First-principles data

At the r2SCAN+U level, cubic La2CoAlO6 in Fm-3m, no. 225 shows a bulk modulus of 216 GPa.

At the PBEsol level, rhombohedral VWCP in R3m, no. 160 shows a bulk modulus of 243 GPa.

At the PBEsol level, tetragonal ordered Cs0.5Na0.5Cl in P4/mmm, no. 123 shows a bulk modulus of 18 GPa.

At the PBE level, TiTaVB6 in R3m shows a bulk modulus of 280 GPa.

According to PBE, rhombohedral Ti2NbB6 in R-3m, no. 166 has a bulk modulus of 267 GPa.

According to r2SCAN, orthorhombic ScPdSi in Pnma, no. 62 has a bulk modulus of 135 GPa.

According to r2SCAN, hexagonal YAg2 in P6/mmm, no. 191 has a bulk modulus of 72 GPa.

At the r2SCAN level, rhombohedral LiNO3 in R-3c, no. 167 shows a bulk modulus of 47 GPa. Measurements on it find a bulk modulus of 40 GPa.

At the r2SCAN level, cubic Mn7Ga in Im-3m, no. 229 shows a bulk modulus of 83 GPa.

At the PBEsol level, cubic CoRu3Al4 in Im-3m, no. 229 shows a bulk modulus of 212 GPa.

At the r2SCAN level, tetragonal Li2NbReAl2 in P4/nmm, no. 129 (no spin) shows a bulk modulus of 37 GPa.

At the PBEsol level, GeSi3 in P3m1 shows a bulk modulus of 87 GPa.

At the PBE level, B1 KBr (at 3 GPa) shows a bulk modulus of 27 GPa. When KBr (NaCl structure, Fm-3m) at ambient pressure is measured, the bulk modulus is 14.8 GPa (298 K, adiabatic).

According to LDA, rock-salt TaC in Fm-3m (at 7.5 GPa) has a bulk modulus of 391 GPa. Experimentally, TaC (Fm-3m) at ambient pressure has a bulk modulus of 344 GPa (room-temperature experiment of Brown et al. 1966).

According to r2SCAN+rVV10, ThOTe in P4/nmm (no spin) has a bulk modulus of 86 GPa.

According to r2SCAN+rVV10, tetragonal Ag2HgSnTe4 in I-4, no. 82 has a bulk modulus of 44 GPa.

At the r2SCAN level, orthorhombic ScPtP in Pnma, no. 62 shows a bulk modulus of 155 GPa.

At the PBEsol level, bcc V (at 12 GPa) shows a bulk modulus of 241 GPa. As measured, V (Im-3m) at ambient pressure has a bulk modulus of 161.9 GPa (isothermal).

According to r2SCAN, marcasite-type RuP2 has a bulk modulus of 200 GPa.

At the r2SCAN+rVV10 level, orthorhombic Rb2Pt3Te4 in Fmmm, no. 69 shows a bulk modulus of 24 GPa.

According to PBEsol, wurtzite CdSe has a bulk modulus of 52 GPa. As measured, it has a bulk modulus of 53 GPa.

At the PBEsol level, hexagonal HgGaO2 in P63/mmc, no. 194 shows a bulk modulus of 130 GPa.

According to PBE, cubic VOs3 in Pm-3m, no. 221 has a bulk modulus of 339 GPa.

At the PBEsol level, rhombohedral PbMgSe2 in R-3m, no. 166 (on the lattice of PbCdSe2) shows a bulk modulus of 50 GPa.